When BeNiAlO$_4$ (#62) is calculated with r2SCAN+U, the E$_{form}$ is -2.4 eV per atom. When ScTi3N3 (Pm-3m) is calculated with DFT (r2SCAN), the E$_{form}$ is -1.7 eV per atom. We ran RPA@r2SCAN on LaTlS$_2$ (#166) and found that its E$_{form}$ is -1.7 eV per atom. We ran r2SCAN+rVV10 on ordered Sn$_{0.5}$Ge$_{0.5}$Te (#186) and found that its E$_{form}$ is -0.1 eV per atom. We ran DFT (r2SCAN) on Rh$_4$GeAs$_3$ (#6) and found that its E$_{form}$ is -0.6 eV per atom. We ran PBEsol+D3(BJ) on barium triselenide (#41) and found that its E$_{form}$ is -1.1 eV per atom. When TaVSn (Imma) is calculated with rVV10 (remark: doubtful: it includes the strain energy of another functional's geometry), the E$_{form}$ is 0.2 eV per atom. We ran DFT (r2SCAN) on PrMo$_2$Si$_2$C (#123) and found that its E$_{form}$ is -0.5 eV per atom. We ran BEEF-vdW on Ga$_8$N$_5$P$_3$ (#156) and found that its E$_{form}$ is -0.2 eV per atom. When Hf$_2$Ni$_3$Cu$_3$ (#155) is calculated with RPA@r2SCAN, the E$_{form}$ is -0.3 eV per atom. When GeSnSTe (#10) is calculated with DFT (r2SCAN), the E$_{form}$ is -0.1 eV per atom. We ran DFT (r2SCAN) on NbSiO4 (I41/amd) and found that its E$_{form}$ is -2.8 eV per atom. When Mn$_4$ZnGaC$_2$ (#187) is calculated with DFT (r2SCAN), the E$_{form}$ is -0.1 eV per atom. When Ir2CuGa (Fm-3m) is calculated with MS0, the E$_{form}$ is -0.1 eV per atom. When B2 RhGa is calculated with vdW-DF2, the E$_{form}$ is -0.4 eV per atom. In the lab, it shows a formation enthalpy of -146.4 kJ/mol (powder, high-temperature direct synthesis calorimetry). When Sc5P3 (P63/mcm) is calculated with DFT (r2SCAN), the E$_{form}$ is -1.3 eV per atom. We ran DFT (r2SCAN) on Zn$_3$ZrO$_5$ (#7) and found that its E$_{form}$ is -2.3 eV per atom. When BaHSI (P63mc) is calculated with DFT (r2SCAN), the E$_{form}$ is -1.6 eV per atom. We ran DFT (r2SCAN) on LiCoGe (#129) and found that its E$_{form}$ is -0.2 eV per atom. We ran DFT (r2SCAN) on ordered TiGa$_{0.2}$Al$_{0.8}$ (#123) and found that its E$_{form}$ is -0.5 eV per atom. We ran DFT (r2SCAN) on HfPdCuAl (#216) and found that its E$_{form}$ is -0.6 eV per atom. We ran DFT-LDA on ordered Rb$_{0.25}$K$_{1.75}$O (#44) (remark: doubtful: it includes the strain energy of another functional's geometry) and found that its E$_{form}$ is -1.3 eV per atom. When Co$_2$NiInC (#123) is calculated with DFT (r2SCAN), the E$_{form}$ is 0.1 eV per atom. When Fe$_3$In (#221) is calculated with RPA@PBEsol (remark: doubtful: it includes the strain energy of another functional's geometry), the E$_{form}$ is 0.0 eV per atom.